[PET-MAD-S 1.6 (machine-learned potential)] ZrNbCSn [P-3m1] (remark: without LO-TO splitting): top optical phonon = 555 cm-1
[r2SCAN+D3(BJ)] moissanite-6H (SiC), +3% isotropic strain within the (11-20) plane (remark: without LO-TO splitting): top optical phonon = 899 cm-1; vs experimental value: unstrained SiC (3-layer polytype, F-43m): highest zone-centre phonon 795 cm⁻¹ (Raman)
[r2SCAN] Ge8SiC [No. 44], -3.6% biaxial strain in (001), no Poisson relaxation (remark: without LO-TO splitting): top optical phonon = 552 cm-1
[r2SCAN] CaSnB2S6 [R-3] (remark: without LO-TO splitting): top optical phonon = 839 cm-1
[PBEsol] GaVO4 [No. 227] (remark: without LO-TO splitting): top optical phonon = 973 cm-1
[PET-MAD-S 1.6 (machine-learned potential)] ordered SnS0.25Se0.25Te0.5 [No. 166] (remark: without LO-TO splitting): top optical phonon = 191 cm-1
[r2SCAN] ZrNbWPd [Immm], +1% uniaxial strain along [010] (remark: without LO-TO splitting): top optical phonon = 244 cm-1
[r2SCAN] Li4OBr2 [No. 139], +1.5% axial strain in the [110] direction (remark: without LO-TO splitting): top optical phonon = 530 cm-1
[EAM (force field)] CoPt3Ni12 [No. 123] (remark: without LO-TO splitting): top optical phonon = 304 cm-1
[PBEsol] Mo2AuC [No. 166] (remark: without LO-TO splitting): top optical phonon = 663 cm-1
[PBEsol] Pb3SiO6 [R-3] (remark: without LO-TO splitting): top optical phonon = 670 cm-1
[r2SCAN] B20 CoGe [P213] (remark: without LO-TO splitting): top optical phonon = 296 cm-1